Within r²SCAN, the yttrium scandium sulfide YScS₂ (No. 160) is found to have a volume per atom of 19.6 A^3/atom.
Within MACE-MPA-0 (machine-learned potential), Sc3SnO (Pm-3m) is found to have a volume per atom of 18.2 A^3/atom.
Fr₂PIBr₄ (No. 107) was studied in PET-MAD-S 1.6 (machine-learned potential), where its volume per atom equals 40.7 A^3/atom.
Ru₂V₂Ti₂NbZr (No. 115) was studied in r²SCAN+D3(BJ), where its volume per atom equals 15.7 A^3/atom.
Within MACE-MPA-0 (machine-learned potential), Cu4CoSn2S7 (C2) (remark: not the ground state) is found to have a volume per atom of 19.9 A^3/atom.
BiGaSO6 (P312) was studied in SCAN+rVV10, where its volume per atom equals 11.2 A^3/atom.
Within r²SCAN+D3(BJ), As4SeS3Cl4 (Cm) is found to have a volume per atom of 24.7 A^3/atom.
Within r²SCAN, the Sc-Co-Al compound Sc₁₂Co₆Al (No. 204) is found to have a volume per atom of 18.9 A^3/atom.
Within PET-MAD-S 1.6 (machine-learned potential), Zn₃HgTeSe₃ (No. 6) is found to have a volume per atom of 25.7 A^3/atom.
Experiment gives AgSbTe2 (P4/mmm) a volume of 27.91 Å³/atom (293 K, diffraction). silver antimony ditelluride (No. 113) was studied in r²SCAN+rVV10, where its volume per atom equals 30.7 A^3/atom.
the V-Rh-Al compound V₂Rh₉Al (No. 123) was studied in r²SCAN, where its volume per atom equals 13.5 A^3/atom.
the barium copper cadmium telluride Ba₂Cu₂Cd₂Te₅ (No. 1) (at 1.5 GPa) was studied in PBEsol, where its volume per atom equals 29.0 A^3/atom.